DFT results

Formula	Symmetry	Case	Theory	Volume [Å³ per atom]	lab value
TiPoO4	Pnc2	-	r2SCANh	12.5	-
BaMg2Ag3	P4/mmm	-	PET-OMat-S (machine-learned potential)	23.2	-
BaIn4Ga	Cmcm	-	r2SCAN	27.9	-
CdHgTe2	I-42d	-	LDA	32.9	-
Ni8Pt6Cu	P-1	-	r2SCAN	12.7	-
Ba2SiO4 (dibarium silicate)	Pnma	-	r2SCAN	18.7	volume = 15.84 Å³/atom (diffraction)
Cu3ReCl2F6	C2/m	-	r2SCAN+rVV10	14.8	-
Au5Zn3	P4/mmm	external pressure of 5 GPa	HSE06	15.7	-
rhombohedral bismuth iron oxide	R3c	-3% equibiaxial strain in (0001)	HSE06	12.0	unstrained BiFeO3 (R3c): volume = 12.40 Å³/atom (10 K, diffraction)
Au8In	I4/mmm	-	r2SCAN	17.9	-
YBiMg2O6	R3	-	r2SCAN	12.2	-
BaZnS2O8	R-3	-	PBEsol	12.5	-
CdZn4S4Se	I-4m2	-	r2SCAN+D4	21.0	-
In2Al5GaP6Sb2	Cm	-	PET-OMAD-S (machine-learned potential)	23.6	-
KInGe2Cl8	P-1	-	r2SCAN+rVV10	27.2	-
SrCuUS4	P21/m	-	r2SCAN	21.6	-